{"compound": "alpha-SnO", "system": "F–vacancy complex (F_O–Va_O)", "method": "HSE06", "complex binding energy for Fermi energy at the valence band edge (energy cost of separating the pair) [eV]": -0.17, "complex binding energy for Fermi energy at mid-gap (energy cost of separating the pair) [eV]": -0.01, "complex binding energy for Fermi energy at the conduction band edge (energy cost of separating the pair) [eV]": -0.01, "complex binding energy for neutral defects (energy cost of separating the pair) [eV]": -0.01}
{"compound": "Sn₄PtPdSr₂", "space_group": "No. 38", "method": "r2SCAN", "formation energy per atom [eV atom⁻¹]": -0.7}
{"compound": "NaCuHfSe2S", "space_group": "Cmcm", "method": "r2SCAN", "E_above_hull [meV atom⁻¹]": 13, "cohesion energy [eV atom⁻¹]": 4.50, "D_calc [g/cm3]": 6.04, "formation energy with SOC [eV atom⁻¹]": -1.273}
{"compound": "Ni4Rh", "space_group": "I4/mmm", "method": "r2SCAN", "abs. cross section per particle volume (small sphere in water, 400–700 nm) [μm²/μm³]": 11, "abs. cross section per particle volume (small sphere in water, 700–1350 nm) [μm²/μm³]": 2.8}
{"compound": "TeSe4", "space_group": "Cc", "system": "electrons", "method": "r2SCAN + SOC", "remark": "The undoped crystal's own electrons and holes change the coefficient by 10 μV/K or more up to 10¹⁸ per cm³ at 600 K and up to 10¹⁹ at 900 K, and the second set's often at heavier doping and lower temperature too. Those values, of which some even have their sign reversed, hang on the gap, and on giving electrons and holes the same relaxation time. r2SCAN usually makes a gap too narrow. HSE06 gives these bands a gap of 1.09 eV", "peak τ-scaled power factor σS²/τ at room temperature [×10¹⁰ W/(m K² s)]": 10, "peak τ-scaled power factor σS²/τ at 600 K [×10¹⁰ W/(m K² s)]": 19}
{"compound": "KCa₄B₃O₉", "space_group": "No. 40", "method": "r2SCAN", "electron effective mass me* along the b direction [m₀]": 0.51, "effective electron mass in the a direction [m₀]": 0.56, "me*[001] [m₀]": 0.66}
{"compound": "ScMg3Au2", "space_group": "Pmc21", "system": "(010) surface", "method": "r2SCAN", "remark": "on (010), O next to Mg, H to Au", "dissociative chemisorption energy of H₂O with fragments on neighbouring sites at the r²SCAN level [eV]": -1.91}
{"compound": "Bi₄CaBaO₈", "space_group": "No. 160", "method": "r2SCAN shifted to the HSE06 gap", "refractive index n (λ → ∞)": 2.30, "optical dielectric constant": 5.30, "real part of the complex refractive index at 589 nm": 2.46, "Δn (long-wavelength limit)": 0.002, "birefringence Δn at 589 nm": 0.046, "direct optical absorption onset E_onset at 1 μm⁻¹ [eV]": 2.63}
{"compound": "double perovskite WMgBa₂O₆", "method": "a hybrid's calculation of manganese's light (HSE06 ΔSCF on r2SCAN+U's structure, scaled to measurement)", "Mn²⁺ emission energy [eV]": 1.71}
{"compound": "Pd₂Fe", "space_group": "No. 139", "method": "r2SCAN", "Fe 3d contribution to N(EF) in states per eV per Fe atom": 0.79, "Pd 4d contribution to N(EF) in states per eV per Pd atom": 0.27}
{"compound": "amorphous Si₃₂.₁Mg₅.₇O₄₇.₃N₁₄.₉", "method": "HSE06", "remark": "a learned potential made the glass", "computed band gap including tail states [eV]": 4.612}
{"compound": "Pd₄Zr₃Sb₄", "space_group": "No. 121", "method": "r2SCAN", "volume per atom [A^3/atom]": 23}
{"compound": "ScSr₂SbO₆", "space_group": "No. 14", "method": "r2SCAN", "ωLO,max [cm⁻¹]": 757}
{"compound": "Al₅PSb₄", "space_group": "No. 160", "system": "pressurized to 1.5 GPa", "method": "r2SCAN", "lattice parameter a [Å]": 4.240, "length of lattice vector c [Å]": 52.00, "D_calc [g/cm3]": 4.018, "average nearest-neighbor distance [Å]": 2.560, "shortest center-to-vertex distance in the Sb coordination polyhedron [Å]": 2.620, "longest Sb bond length in the first coordination shell [Å]": 2.650}
{"compound": "Sn₃PSe₂", "space_group": "No. 139", "method": "r2SCAN+rVV10", "number of electrons in occupied 5s states per Sn atom": 1.8, "tin 5s band centre (filled states only, Fermi level at zero) [eV]": -6.19, "number of electrons in occupied 5p states per Sn atom": 1.9, "number of electrons in occupied 3p states per P atom": 3.7, "phosphorus 3p band centre (filled states only, Fermi level at zero) [eV]": -3.16, "number of electrons in occupied 4p states per Se atom": 4.5}
{"compound": "SnGeC", "space_group": "No. 147", "method": "r2SCAN", "volume per atom [A^3/atom]": 22}
{"compound": "InScAg₂Br₆", "space_group": "No. 146", "method": "r2SCAN", "remark": "without LO-TO splitting", "highest-frequency Γ mode without LO–TO splitting [cm⁻¹]": 217}
{"compound": "NASICON-type PbTi₄P₆O₂₄", "method": "r2SCAN", "average QTAIM charge of Pb [e]": 1.57, "average QTAIM charge of Ti [e]": 2.47, "average QTAIM charge of P [e]": 3.91, "average QTAIM charge of O [e]": -1.46}
{"compound": "MnNi₃Mg₃O₈", "space_group": "No. 166", "method": "r2SCAN+U", "computed energy gap [eV]": 2.7}
{"compound": "SnLa₈As₅", "space_group": "No. 82", "method": "r2SCAN+rVV10", "computed energy gap [eV]": 0.0}
{"compound": "Rb₂NpP₂O₈", "space_group": "No. 147", "method": "r2SCAN+U", "net magnetic moment μ [μB per atom]": 0.2}
{"compound": "C₄H₁₀Se", "space_group": "No. 4", "system": "pressurized to 2 GPa", "method": "r2SCAN+D3(BJ)", "computed minimum direct band gap [eV]": 3.788}
{"compound": "BiAsSe₃", "space_group": "No. 11", "method": "r2SCAN + SOC", "remark": "The undoped crystal's own electrons and holes change the coefficient by 10 μV/K or more up to 10¹⁹ per cm³ at 600 K and up to 10²⁰ at 900 K, and the second set's often at heavier doping and lower temperature too. Those values hang on the gap, and on giving electrons and holes the same relaxation time. r2SCAN usually makes a gap too narrow. HSE06 gives these bands a gap of 0.67 eV", "intrinsic Seebeck coefficient at room temperature [μV K⁻¹]": -234, "intrinsic Seebeck coefficient at 600 K [μV K⁻¹]": -37}
{"compound": "Ga₂Ir₂ScLa", "space_group": "No. 164", "method": "r2SCAN", "unscreened Drude plasma frequency ħω_p [eV]": 4.52, "minimum Drude plasma frequency over polarization directions [eV]": 3.72, "first (lowest) plasmon energy [eV]": 13.37, "localized surface plasmon resonance quality factor −ε1/ε2 at 633 nm": 0.08, "solar absorptance αs (opaque) [%]": 40, "daylight transmittance of a 10 nm film [%]": 23}
{"compound": "PdRh₂Y₃", "space_group": "No. 123", "method": "r2SCAN", "remark": "metallic, and in good metals electrons carry most of the heat", "B/G": 3.48, "longitudinal wave velocity [km s⁻¹]": 4.39, "shear sound velocity [km s⁻¹]": 2.00, "average sound velocity [km s⁻¹]": 2.26, "Debye temperature TD [K]": 246, "κ_min [W m-1 K-1]": 0.63}
{"compound": "Zr9SiTe15", "space_group": "P3m1", "method": "r2SCAN", "D_calc [g/cm3]": 5.97, "ΔE vs. competing phases [meV atom⁻¹]": 96, "cohesion energy [eV atom⁻¹]": 4.56, "DOS at the Fermi level [per eV per atom]": 0.27}
{"compound": "HgₓMg₁₋ₓS (x = 0.5625)/MgS₁₋ₓSeₓ (x = 0.0625) interface (substrate: Zn₀.₃₁₂₅Cd₀.₆₈₇₅S(001))", "method": "HSE06 + SOC", "conduction band discontinuity ΔEc (positive if higher in MgS₀.₉₃₇₅Se₀.₀₆₂₅) [eV]": 1.654, "valence band discontinuity ΔEv (positive if higher in Hg₀.₅₆₂₅Mg₀.₄₃₇₅S) [eV]": 0.879, "computed bandgap of Hg₀.₅₆₂₅Mg₀.₄₃₇₅S [eV]": 1.777, "computed bandgap of MgS₀.₉₃₇₅Se₀.₀₆₂₅ [eV]": 4.311}
{"compound": "C₁₀H₁₁NO₈Zn", "space_group": "No. 4", "method": "r2SCAN+rVV10", "nearest-neighbour H–O distance [Å]": 0.97, "nearest-neighbour N–H distance [Å]": 1.02, "nearest-neighbour H–C distance [Å]": 1.08, "nearest-neighbour C–O distance [Å]": 1.23, "NN C–C separation [Å]": 1.39, "nearest-neighbour Zn–O distance [Å]": 1.99}
{"compound": "Pd₂NiSc₄", "space_group": "No. 166", "method": "r2SCAN", "Sc 3d contribution to N(EF) in states per eV per Sc atom": 0.72, "Ni 3d contribution to N(EF) in states per eV per Ni atom": 0.51, "Pd 4d contribution to N(EF) in states per eV per Pd atom": 0.16}
{"compound": "AgYO", "space_group": "No. 64", "method": "r2SCAN", "Re(ε) at 633 nm": -0.39, "optical dielectric constant (imaginary part, 633 nm)": 3.6}
{"compound": "BiSbTe3", "space_group": "R3m", "system": "Te vacancy, site 3a at 0 0 0.82", "method": "r2SCAN+rVV10 with HSE06 band edges", "remark": "further charges may be stable", "(0/2+) thermodynamic transition level above the valence band edge [eV]": 0.42, "(0/2+) thermodynamic transition level below the conduction band edge [eV]": 0.22}
{"compound": "Fr₃O₄At", "space_group": "No. 44", "method": "r2SCAN + SOC", "spin splitting of the valence band [meV]": 11, "spin-splitting parameter α of the valence band [eV Å]": 0.29, "energy separation of the spin-split conduction bands [meV]": 88}